First-principles data

crystal	space group	method	net magnetization [Bohr magnetons per atom]	measured
hexagonal zinc cobalt oxide Zn2Co3O8	P63mc, hexagonal	r²SCAN+U	0.00	-
Ba3Ti2O7	I4/mmm	r²SCANh	0.00	-
hexagonal perovskite barium nickelate	-	DFT-r2SCAN	0.00	-
RbFeTe2	C2/c	optB86b-vdW+U	0.00	-
tetragonal Ca2YbCu2O4Br2	I4/mmm, tetragonal	r²SCAN+rVV10	0.00	-
Ca3Fe3SbSi2O14	P321	r²SCAN+U	0.22	-
tetragonal KCaWReO8	I41/a, tetragonal	DFT-r2SCAN	0.00	-
C14 ScFe2	P63/mmc	r²SCANh	1.28	net moment 0.967 μB/atom (at 4.2 K, by magnetometry)
Mn2PtB2	Cmmm	DFT-r2SCAN	1.38	-
orthorhombic lanthanum nickel phosphide LaNi5P3	Cmcm, orthorhombic	DFT-r2SCAN	0.00	-
cubic Fe-Zn compound Fe3Zn	Fm-3m, cubic	optPBE-vdW	1.75	-
rhombohedral Nb4SiSe8	R3m, rhombohedral	DFT-r2SCAN	0.00	-